{"compound": "yellow thallium iodide", "experiment": "volume 38.86 Å³/atom (diffraction)", "method": "r2SCAN", "volume [Å³/atom]": 40.1}
{"compound": "HoMo2Ru4Ge2", "space_group": "P4/mmm", "method": "PBE", "volume [Å³/atom]": 16.4}
{"compound": "rutile TiO2", "space_group": "P42/mnm", "experiment": "volume 10.40 Å³/atom (diffraction)", "method": "r²SCAN+rVV10", "volume [Å³/atom]": 10.3}
{"compound": "Ta2Ru3RhB4", "space_group": "P1", "method": "PBE", "volume [Å³/atom]": 11.4}
{"compound": "BaIn2Te4", "space_group": "I-42d, no. 122", "method": "r2SCAN", "volume [Å³/atom]": 40.5}
{"compound": "wurtzite MgS", "space_group": "P63mc", "experiment": "MgS (Fm-3m): volume 17.61 Å³/atom (diffraction)", "method": "LDA", "volume [Å³/atom]": 21.9}
{"compound": "NaSbP2Se6", "space_group": "P2_1, no. 4", "method": "r2SCAN", "volume [Å³/atom]": 26.9}
{"compound": "PtS", "space_group": "P42/mmc", "system": "-1.5% uniaxial strain along [001]", "experiment": "unstrained PtS (P42/mmc): volume 18.36 Å³/atom (diffraction)", "method": "PBEsol", "volume [Å³/atom]": 18.3}